At the r2SCAN+rVV10 level, non-crystalline 74ZnO-26SnO2 (mol%) (remark: a learned potential made the glass) shows a Cahill-Pohl minimum thermal conductivity at 300 K of 0.97 W/(m K), a Cahill-Pohl minimum thermal conductivity at high temperature of 1.1 W/(m K), a longitudinal speed of sound of 5.18 km/s and a transverse speed of sound of 2.58 km/s. According to DFT-HSE06, SrMn2AsP (I4mm) has a computed least direct gap of 1.26 eV. According to r2SCAN with HSE06's shift, non-crystalline Ge22Se63S15 (remark: a learned potential made the glass; this method failed a lab check: Tauc gap, between like materials) has a computed Tauc gap of 1.937 eV. According to DFT-r2SCAN, Cu1 N1 Ti2 V1 (P4/mmm) has a field gradient Vzz (N) of -0.50 ×10²¹ V/m², a field gradient's asymmetry (N) of 0.00, a quadrupole coupling size (N) of 0.248 MHz and a highest NQR line (N) of 0.186 MHz. At the DFT-r2SCAN level, Nb4Ir5Sb5 (I-4) shows a hole mass (in the ab plane) of 1.3 m_e and a hole mass (along c) of 0.66 m_e. According to DFT-r2SCAN, Au1 Hf1 Pt1 Rh1 (I-4m2) has an electrons per atom (filled shells, Au 5d) of 9.6 and a band centre from the Fermi level (filled shells, Au 5d) of -5.01 eV. At the SCAN0 level, Pb2 S3 Te1 Zn2 (R3m) (cell parameters taken from Cd2Zn2S3Te) shows a computed smallest direct gap of 1.927 eV. At the DFT-r2SCAN level, Zn2TiO4 (Fd-3m) shows an electronic permittivity of 4.59, an ionic permittivity of 9.47, a refractive index of 2.14, a birefringence of 0.000, a reflectance below the gap of 0.132 and an electronic polarisability of 9.76 Å³ per formula unit. Experiment gives it a refractive index of 2.17 (at 589 nm). According to r2SCAN+rVV10, Pnma TiSi (001) grown on P21/c HfO2 (10-1) (remark: this method failed a lab check: work of separation) has a work of separation of 1.38 J/m². At the r2SCAN+SOC level, holes in Rb2Au3Tl (Pmma) (remark: The undoped crystal's own electrons and holes change the coefficient by 10 μV/K or more up to 10²⁰ per cm³ at 300 K, up to 10²⁰ at 600 K and up to 10²¹ at 900 K, and the second set's often at heavier doping and lower temperature too. Those values, of which some even have their sign reversed, hang on the overlap, and on giving electrons and holes the same relaxation time. r2SCAN can close a real gap. HSE06 gives these bands no gap) shows a Seebeck coefficient at 600 K (doping 1e+18 per cm³) of -6 μV/K, a Seebeck coefficient at 600 K (doping 1e+19 per cm³) of -5 μV/K, a Seebeck coefficient at 600 K (doping 1e+20 per cm³) of -1 μV/K and a Seebeck coefficient at 600 K (doping 1e+21 per cm³) of 18 μV/K. At the TASK level, Cd4 Hg1 Te5 (R3m) (under an applied pressure of 8 GPa) shows a computed smallest direct gap of 1.374 eV. In the lab, Cd4 Hg1 Te5 (alloy, F-43m) at ambient pressure shows a band gap of 1.05 eV (300 K, optical transmission). At the DFT-r2SCAN level, F6 Rb1 Tl3 (P21/c) shows a mean Bader basin volume (Rb) of 26.3 Å³, a mean Bader basin volume (Tl) of 25.9 Å³ and a mean Bader basin volume (F) of 16.7 Å³.